First-principles data

frankdicksonite (BaF2), at 2.5 gigapascals | PBEsol | me* 0.48 m_0
ScSn3F9 (space group R-3) | r²SCAN+rVV10 | lowest zone-center optical phonon frequency 33 1/cm | frequency of the highest optical mode at the Γ point (LO–TO splitting included) 572 1/cm | smallest principal static dielectric constant 6.70
ScMg2 (space group P-3m1), hydrogen interstitial | PBE | H binding energy (one added atom) 0.97 eV | volume change on inserting one H atom 3.7 Å^3 | change in the cell's net magnetic moment due to a single hydrogen interstitial -1.11 Bohr magnetons
NaSrCu2P2 (space group P6_3/mmc) | r2SCAN | bulk modulus 59 GPa
hcp Zn (space group P63/mmc), at 12 GPa | r2SCAN | atomic volume 13.0 Å^3/atom [measured: Zn (P63/mmc) at ambient pressure: volume 15.21 Å³/atom (diffraction)]
CaCu2Si2 (space group I4/mmm) | PBEsol, Reuss's bound at 300 K | BR (300 K, PBEsol) 96 GPa [measured: bulk modulus 93 GPa]
In2SeS, free-standing 2D crystal | r²SCAN+rVV10 (remark: doubtful) | electron affinity (EA) 4.40 eV
NbPtIn (space group P4/nmm) | r2SCAN | magnetization M 0.00 μB/atom
KNaBi2Hf4O12 (space group Pmm2) | HSE06@PBE | computed Eg 5.01 eV
VPS3 (space group R-3), transition: Néel | PBE+U linear response, Monte Carlo | Néel temperature from linear-response theory 260 K
M'-YTaO4 (010) (space group P2/c), 16.3-Å-thick slab | PBE | surface ionization potential (IP) 7.66 eV
Ru3AlC (space group Pm-3m) | r2SCAN | atomic volume 12.7 Å^3/atom
Rb3VO2S2 (space group Fmm2) | r²SCAN+rVV10 | atomic volume 26.1 Å^3/atom
FeAl2F9 (space group P-3m1) | r²SCAN+U | D_calc 3.10 g/cm3 | ΔE vs. competing phases 25 meV atom⁻¹
CdAu5 (space group F-43m) | PET-OMat-S (machine-learned potential) | lowest zone-centre optic mode frequency (negative when imaginary) -39.41 1/cm
Th2RhAuPb2 (space group P63mc) | r2SCAN | D_calc 12.22 g/cm3 | E_coh 5.10 eV/atom | electronic density of states at the Fermi level N(EF) 0.02 per eV per atom
LaZrSb (space group I4/mmm) | r²SCAN+rVV10 (remark: the magnetic order is undecided) | highest magnetic moment on any atom 0.20 Bohr magnetons | magnetisation μ0M 0.00 T | abs(P(EF)) 0.0 % | ferromagnetic stabilization energy relative to the lowest competing magnetic order -2 meV per magnetic atom
Hg7Ga2H2Te9 (space group Amm2) | HSE06 with spin-orbit coupling | HSE06 band-gap energy (SOC included) 0.44 eV | HSE06 spin splitting at the valence band maximum 29 meV | Rashba spin-orbit coupling parameter at the top of the valence band in HSE06 1.37 eV Å | proportion of spin along one axis at the top of the valence band (HSE06 functional) 100 % | HSE06 overall share of valence-band-edge spins along a single axis 99 % | HSE06 spin splitting at the conduction band minimum 16 meV
Ag3Sn (space group Pm-3m) | PBEsol | atomic volume 18.2 Å^3/atom [measured: Ag3Sn (Pmmn): volume 18.49 Å³/atom (diffraction)]
TiAl3-type InPd3 (space group I4/mmm) | PBEsol | D_calc 11.52 g/cm3 | average nearest-neighbor distance 2.773 Å | length of lattice vector a 4.083 Å | lattice parameter c 7.506 Å | mean distance d_avg of the 12 nearest atoms from the In site 2.811 Å [measured: a = 4.1, c = 7.476 Å]
NaScP2Se6 (space group P-31c), gap: G0W0, wavelength: 365, thickness: 500 | r2SCAN | computed Kane energy at the minimum direct band gap 0.00 eV
Cd4TeSe3 (space group Cm) | PBEsol | Hill shear modulus 14.21 GPa | E_Hill 38.84 GPa | highest Γ-point phonon frequency of the simulation cell 180.2 1/cm | mixing enthalpy with respect to P63mc CdSe and P63mc CdTe 11.79 meV atom⁻¹ | ν_VRH 0.367 | longitudinal wave velocity of the polycrystalline aggregate 3.445 km s⁻¹
cuprite Cu2O, at 20 gigapascals | PBEsol (remark: doubtful) | average ε∞ 13.63 | static refractive index n(0) averaged over directions 3.692 [measured: Cu2O (Pn-3m) at ambient pressure: electronic permittivity 6.46, refractive index 2.787 (at 589 nm)]
BeICl (space group Cmmm) | r²SCAN+rVV10 | D_calc 3.44 g/cm3 | E_coh 3.38 eV/atom
K2NbBiO6 (space group R3) | LDA (remark: doubtful) | hole effective mass (harmonic mean over directions) 5.234 m_0
solid solution of 47 mol% GaAs in InAs, Mg-doped at a level of 10^19.9 cm⁻³, grown under hydrogen (10^−1 bar, 900 °C, anion share 0.65) and thermally annealed at 400 °C | VASP (PBEsol with hybrid band edges) (remark: in holes, at the solubility limit) | log10 of the doping limit in cm⁻³ 19.17
NbRuRhAl (space group P4mm) | r2SCAN | atomic volume 14.5 Å^3/atom
MgHf2N3 (space group P-3m1) | PBEsol | D_calc 10.48 g/cm3 | electronic density of states at the Fermi level N(EF) 0.16 per eV per atom
Nb2V2CN3 (space group Imm2), ε_[001] = +3%, uniaxial | r2SCAN | longest Nb–neighbour distance in the first coordination sphere 2.239 Å | strain averaged over the two transverse directions -0.638 %
Na2MnPdF6 (space group P2_1/c) | r²SCAN+U | formation enthalpy -2.53 eV/atom
GaAl2PN4 (space group I-42m) | PET-MAD-S 1.6 (machine-learned potential) (remark: doubtful: it relaxed to a cell whose proportions differ from the given one's by over 8%) | atomic volume 10.5 Å^3/atom
NaCuO (space group I4/mmm) | r2SCAN | total (electronic + ionic) dielectric constant 6.4